crystal  symmetry  functional  remark  energy of formation [eV/atom]  experiment
MgCdZn2Se4  I-42m, #121  DFT-PBEsol  -  -0.8  -
La2RhPt7P  Amm2, #38  DFT-r2SCAN  -  -1.0  -
CrWO3  P21/c, #14  r2SCAN+U  -  -1.8  -
TiW2Mn  F-43m, #216  DFT-r2SCAN  -  0.0  -
LaNi  Cmcm, #63  DFT-r2SCAN  -  -0.3  formation enthalpy -49.6 kJ/mol, or -0.257 eV/atom (CrB type)
Ni5Ga2Sb  I4/mmm, #139  DFT-HSE06  doubtful: it includes the strain energy of another functional's geometry  -0.3  -
W4Rh  I4/mmm, #139  DFT-PBEsol  -  0.2  -
In2VAsSe6  P21/m, #11  r2SCAN+rVV10  -  -0.6  -
Co2BeSi  Fm-3m, #225  DFT-r2SCAN  -  -0.5  -
BaPd2Ga  R-3m, #166  r2SCAN+rVV10  -  -0.7  -
KCdAs  P4/nmm, #129  DFT-r2SCAN  -  -0.6  -
B20 rhenium monosilicide  -  optB88-vdW  -  -0.2  formation enthalpy -52.7 kJ/mol (cubic, 298 K, uncertainty 20.9 kJ/mol)
LiBaScBr6  P-31c, #163  r2SCAN+rVV10  -  -2.1  -
ZrTeHI  R3m, #160  HSE06+D3(BJ)  doubtful: it includes the strain energy of another functional's geometry  -1.1  -
HfAsSb  P4/nmm, #129  DFT-r2SCAN  -  -0.5  -
Hg2SnSe2  R-3m, #166  r2SCAN+rVV10  -  -0.3  -
monoclinic tungsten trioxide  P21/c, #14  BLYP  -  -2.3  formation enthalpy -842.9 kJ/mol
NaMgNiIO6  P312, #149  DFT-r2SCAN  -  -1.2  -
WCl6  R-3  vdW-DF3-opt2  -  -1.1  formation enthalpy -602.5 kJ/mol (298 K)
ZrFe6Ge6  P6/mmm, #191  DFT-r2SCAN  -  -0.2  -
La8PdGa2  C2/m, #12  DFT-r2SCAN  -  -0.4  -
GdFe2B2  I4/mmm  DFT-r2SCAN  -  -0.3  -
CuGaSeTe  I212121, #24  PET-MAD-S 1.6 (machine-learned potential)  -  -0.4  -
CaMn2O3  Immm, #71  DFT-r2SCAN  -  -2.3  -